Crystal & Symmetry & System & Theory & Result & experiment \\
\hline
HfGa3 & I4/mmm & - & r2SCAN meta-GGA & occupation n_5d per Hf atom 3.4; hafnium 5d band centre (filled states only, Fermi level at zero) -2.92 eV; occupation n_4s per Ga atom 1.0; gallium 4s band centre (filled states only, Fermi level at zero) -6.81 eV; occupation n_4p per Ga atom 2.0; gallium 4p band centre (filled states only, Fermi level at zero) -4.24 eV & - \\
ML GaSe contacted by Pb(110) & - & - & r2SCAN+rVV10 & unrelaxed work of adhesion 0.303 J/m2; interlayer distance 3.21 Å; contact work function 3.76 eV; vacuum level change (sheet-covered minus bare surface) 0.165 eV & - \\
bismuth tellurobromide & P63mc & - & r2SCAN+rVV10 & formation energy -0.55 eV per atom & BiTeBr (P3m1): formation enthalpy = -127.2 kJ/mol (298 K, from decomposition vapour pressure data) \\
InCrTe2 & P-3m1 & - & r2SCAN with spin–orbit coupling & orbital contribution to the Te magnetic moment with spins oriented along the c axis 0.010 Bohr magnetons & - \\
Na7Li & P4/mmm & - & r2SCAN meta-GGA & mean atomic volume 35.6 A^3/atom & - \\
BaHgSnP2 & Cc & temperature: 600, bands: hse06, carriers: holes, doping: 19 & phonons at Γ and the response to a field (r2SCAN) & static dielectric constant used in AMSET 22.4; effective phonon energy for polar optical scattering 20 meV & - \\
BiOAt & P4/nmm & - & r2SCAN+rVV10 & occupation n_6s per Bi atom 1.8; band center ε_6s − E_VBM of occupied Bi states -9.75 eV; occupation n_6p per Bi atom 1.6; band center ε_6p − E_VBM of occupied Bi states -4.21 eV; occupation n_2p per O atom 5.0; band center ε_2p − E_VBM of occupied O states -3.87 eV & - \\
BaSr2CaSe4 & Cmmm & - & PET-OMAD-S (machine-learned potential) & mean atomic volume 29.9 A^3/atom & - \\
Ba2TiS4 & P21/m & - & r2SCAN+rVV10 & closest Ti–S contact distance 2.23 Å; closest Ba–S contact distance 3.13 Å & - \\
Y3Mg3Rh2Cu & P-62m & - & r2SCAN meta-GGA & formation energy -0.51 eV per atom & - \\
NiCuAs & P4/nmm & - & r2SCAN meta-GGA & mean atomic volume 13.3 A^3/atom & - \\
AlB2N3 & I-4m2 & +1.5% biaxial strain in the (110) plane & SevenNet-0 (machine-learned potential) & mean atomic volume 7.5 A^3/atom & - \\